Crystal & Symmetry & System & Method & Result & experimental value \\
\hline
LaZn2Sn2 & I4/mmm & - & PBEsol, harmonic & upper bound over lower bound of the lowest phononic bandgap from DFT-PBEsol (taken as 1 without a gap) 1.49; harmonic ZPVE at the GGA-PBEsol level 20.4 meV per atom; PBEsol vibrational entropy S_vib at 298 K 221.5 J/(mol K) & - \\
rock-salt LaP & Fm-3m & - & PBEsol & average linear thermal expansion coefficient at 300 K 8.996 ×10⁻⁶ K⁻¹; Grüneisen constant γ at 300 K 1.441; C_P(T = 300 K) 47.54 J/(mol K); standard entropy at 298.15 K 66.26 J/(mol K) & heat capacity 44.36 J/(mol K) (single crystal, 300 K, relaxation calorimetry) \\
Li & Fm-3m & - & PBE & average linear thermal expansion coefficient at 300 K 38.25 ×10⁻⁶ K⁻¹; Grüneisen constant γ at 300 K 0.852; C_P(T = 300 K) 23.61 J/(mol K); standard entropy at 298.15 K 26.79 J/(mol K) & Li (Im-3m): linear thermal expansion coefficient 47 10⁻⁶/K (polycrystal, 273 to 373 K), Grüneisen parameter 0.878 (295 K, measured P-V-T equation of state), heat capacity 24.7 J/(mol K), standard entropy 29.08 J/(mol K) (298 K) \\
LiAg2Al & Fm-3m & - & LDA & lowest zone-centre optic mode frequency (negative when imaginary) 109.3 cm⁻¹; average linear thermal expansion coefficient at 300 K 17.90 ×10⁻⁶ K⁻¹; Grüneisen constant γ at 300 K 2.006; C_P(T = 300 K) 94.04 J/(mol K); standard entropy at 298.15 K 129.96 J/(mol K) & - \\
RbAuTe & P63/mmc & - & PET-OMAD-S (machine-learned potential) & lowest zone-centre optic mode frequency (negative when imaginary) 28.88 cm⁻¹; average linear thermal expansion coefficient at 300 K 20.39 ×10⁻⁶ K⁻¹; CTE perpendicular to c at 300 K 9.978 ×10⁻⁶ K⁻¹; linear thermal expansivity along c at 300 K 41.21 ×10⁻⁶ K⁻¹; Grüneisen constant γ at 300 K 1.208; C_P(T = 300 K) 75.36 J/(mol K) & - \\
TmHg2Zn & Fm-3m & - & PBEsol, quasi-harmonic to first order, at constant pressure, with the electrons' part, if any & isobaric heat capacity C_p at 300 K (PBEsol) 103.6 J/(mol K) & - \\
Ba2NiMnO6 & R-3m & - & PET-OMat, harmonic, on a structure that the potential relaxed and DFT didn't & ω_upper/ω_lower of the lowest phonon gap (MLIP, 1 if none) 1.1; vibrational zero-point energy calculated with a machine learning force field 53.2 meV per atom; MLIP vibrational entropy S_vib at 298 K 242 J/(mol K) & - \\
MgTiSe3 & R-3 & - & PET-OMAD-S (machine-learned potential) & lowest zone-centre optic mode frequency (negative when imaginary) 68.45 cm⁻¹; average linear thermal expansion coefficient at 300 K 14.26 ×10⁻⁶ K⁻¹; Grüneisen constant γ at 300 K 1.459; C_P(T = 300 K) 120.30 J/(mol K); standard entropy at 298.15 K 179.25 J/(mol K) & - \\
TaAs2 & I4/mmm & - & PET-OMAD-S (machine-learned potential) & standard entropy at 298.15 K 110.73 J/(mol K) & - \\
Ga4As3Sb & I-42m & - & PBEsol & lowest zone-centre optic mode frequency (negative when imaginary) 65.91 cm⁻¹; average linear thermal expansion coefficient at 300 K 5.926 ×10⁻⁶ K⁻¹; Grüneisen constant γ at 300 K 0.705; C_P(T = 300 K) 188.00 J/(mol K); standard entropy at 298.15 K 278.16 J/(mol K) & - \\
scheelite SrWO4 & I41/a & temperature: 300 & self-consistent phonons (a learned potential corrected by r2SCAN, on DFT's structure as the potential relaxed it when warm) & vibrational entropy at 300 K by SCPH in a potential corrected to r2SCAN 136.2 J/(mol K); temperature above which the structure is dynamically stable by SCPH with a machine-learning potential corrected to r2SCAN 0.0 K & standard entropy 138 J/(mol K) (tetragonal, 298 K) \\
LaFe4P12 & Im-3 & - & PBEsol, quasi-harmonic to first order, at constant pressure, with the electrons' part, if any & isobaric heat capacity C_p at 300 K (PBEsol) 360 J/(mol K) & - \\